Computed values

formula & symmetry & system & functional & remark & result & measured \\
\hline
(001) PrMg6Si2 surface & P4/mmm, tetragonal & - & DFT-r2SCAN & on the first side of (001), next to Mg & Ea(NH3(g) dissociative adsorption, r2SCAN) 0.58 eV; DFT-r2SCAN reaction barrier for NH3 dissociation from the adsorbed molecular precursor 1.27 eV; ETS(NH3 dissociation, r²SCAN) 0.584 eV; r2SCAN energy of NH3 fragments coadsorbed on neighboring sites -1.28 eV & - \\
MgHf2Zn3 & P4/mmm, tetragonal & - & DFT-r2SCAN & - & enthalpy of formation -0.17 eV per atom & - \\
Bi2O2(TeO3) & Aem2 & - & r2SCAN and r2SCAN+rVV10 & - & electronic dielectric constant 5.16; lattice contribution to the static dielectric constant 26.2; refr. index 2.27; Δn 0.065; reflectivity below the band gap 0.151; electronic polarizability αe 18.1 Å³ per formula unit & refractive index = 2.36 (smirnite, at 589 nm, middle principal value) \\
(111) Ag2CdSiTeS3 surface & Cm, monoclinic & - & band alignment in G0W0 (on r2SCAN's bands) & a learned potential puts a cut that couldn't be used 0.06 J/m² lower & surface G0W0 ionization potential 6.24 eV; surface G0W0 electron affinity 4.56 eV; E_CBM − E(H⁺/H₂) at pH 7 (G0W0, vacuum energy scale) -0.53 eV; OER overpotential χ(O₂) supplied by the G₀W₀ valence band edge at pH 7 0.98 eV; limiting driving force for water splitting at pH 7 on the most stable surface (G0W0) -0.53 eV & - \\
zinc-blende BN(100)/tetragonal TmOI(001) heterojunction & - & - & r2SCAN+rVV10 with HSE06 band edges & 4f levels left out & VBM of BN relative to TmOI -3.51 eV; CBM of BN relative to TmOI -1.73 eV & - \\
Zn2In3Ga4 & P-1, triclinic & - & DFT-r2SCAN & - & ε2 at 3 eV excluding the intraband (Drude) term 9.6; ε2 at 5 eV excluding the intraband (Drude) term 1.9 & - \\
Cr3B7O13F & F-43c & - & r2SCAN+U & - & mean net atomic charge of Cr from Bader analysis 1.54 e; mean net atomic charge of B from Bader analysis 2.44 e; mean net atomic charge of O from Bader analysis -1.60 e; mean net atomic charge of F from Bader analysis -0.90 e & - \\
CaYPd4Al2 & P-6m2, hexagonal & - & DFT-r2SCAN & - & bare plasma frequency ωpl 5.25 eV; rms electron group velocity at EF 6.32 ×10⁵ m/s; figure of merit ρ0λ 12.3 ×10⁻¹⁶ Ω m²; lowest plasma frequency ωp 4.20 eV; maximum plasma energy ħω_p 5.70 eV; resistivity × MFP along the best axis 10.5 ×10⁻¹⁶ Ω m² & - \\
VI2Br & C2/m, monoclinic & - & r2SCAN+U+rVV10 & - & convex hull distance ΔE_hull 17 meV atom⁻¹; crystallographic density Dx 4.80 g/cm³; DFT+SOC formation energy -0.718 eV per atom & - \\
CsCrSO6 & P312, trigonal & cell parameters taken from CsMoSO6 & DFT-r2SCAN & - & maximum local spin moment 1.339 μB & - \\
Na4MgBr6 & Cc, monoclinic & - & r2SCAN+rVV10 & - & mean net atomic charge of Na from Bader analysis 0.88 e; mean net atomic charge of Mg from Bader analysis 1.69 e; mean net atomic charge of Br from Bader analysis -0.87 e & - \\
YMg2As2 & P-3m1 & - & DFT-r2SCAN & - & enthalpy of formation -1.03 eV per atom & - \\
Zr4IrCu & P4/mmm, tetragonal & - & DFT-r2SCAN & - & number of interstitial electrons per formula unit 0.26 & - \\
Sc2AgCu2 & I4/mmm & - & DFT-r2SCAN & doubtful: the k-mesh, or the interpolation on it, may be too coarse & length of lattice vector a 3.298 Å; unit-cell edge length c 15.54 Å & - \\
C7H5NO5 & P-1, triclinic & - & vdW-DF-cx & - & conduction-band effective mass 3.87 mₑ & - \\
rhabdophane-type YPO4 & - & - & DFT-r2SCAN & - & principal component of the electric field gradient at the yttrium site -10.0 ×10²¹ V/m²; yttrium electric field gradient (EFG) asymmetry parameter 0.37; principal component of the electric field gradient at the phosphorus site -0.55 ×10²¹ V/m²; phosphorus electric field gradient (EFG) asymmetry parameter 0.53; principal component of the electric field gradient at the oxygen site 7.39 ×10²¹ V/m²; oxygen electric field gradient (EFG) asymmetry parameter 0.36 & - \\
In4GaN5 & R-3m, rhombohedral & cell parameters taken from Sc4GaN5 & DFT-HSE06 & - & theoretical bandgap energy 2.11 eV & Ga0.2In0.8N (alloy, P63mc): band gap = 0.98 eV (film, 10 K, photoluminescence) \\
2H delafossite CuAlO2 & - & biaxially strained by +1% in the (11-20) plane & DFT-PBEsol & - & mean atomic volume 10.2 Å^3/atom & unstrained CuAlO2 (P63/mmc): volume = 9.99 Å³/atom (diffraction) \\
Mg4Pd2Pt & R-3m & - & DFT-r2SCAN & - & average Bader volume of Mg 6.5 Å3; average Bader volume of Pd 34.3 Å3; average Bader volume of Pt 28.6 Å3 & - \\
Cs5Nb2S4Cl9 & Immm, orthorhombic & - & r2SCAN+rVV10 & - & Cs rms displacement from equilibrium along a, ⟨u_a²⟩^(1/2), at 298 K 0.173 Å; r.m.s. amplitude of vibration of cesium parallel to the b axis at 298 K 0.149 Å; rms vibrational amplitude of cesium in the c direction at 298 K 0.152 Å; Nb rms displacement from equilibrium along a, ⟨u_a²⟩^(1/2), at 298 K 0.112 Å; r.m.s. amplitude of vibration of niobium parallel to the b axis at 298 K 0.132 Å; rms vibrational amplitude of niobium in the c direction at 298 K 0.108 Å & - \\
(100) BaCaSi surface & Pnma, orthorhombic & Ba termination above Ca & DFT-r2SCAN & - & direction-averaged surface stress (tensile positive) 1.0 N/m & - \\
ZnSSe (Se fraction 0.6875)–ZnCdS (Zn fraction 0.75) heterointerface, pseudomorphic on ZnS0.3125Se0.6875(001) & - & - & HSE06 with spin–orbit coupling & - & CBM of Zn0.75Cd0.25S relative to ZnS0.3125Se0.6875 -0.194 eV; VBM of ZnS0.3125Se0.6875 relative to Zn0.75Cd0.25S 0.479 eV; theoretical band gap Eg of ZnS0.3125Se0.6875 2.560 eV; theoretical band gap Eg of Zn0.75Cd0.25S 2.845 eV & - \\
Li4MnNb2WO12 & P1, triclinic & - & r2SCAN+U & - & maximum sphere-projected spin moment 2.60 μB & - \\
Zr2HgAl & Cmmm, orthorhombic & - & PET-OMat-S (machine-learned potential) & without LO-TO splitting & highest Γ-point phonon frequency 255 cm-1 & - \\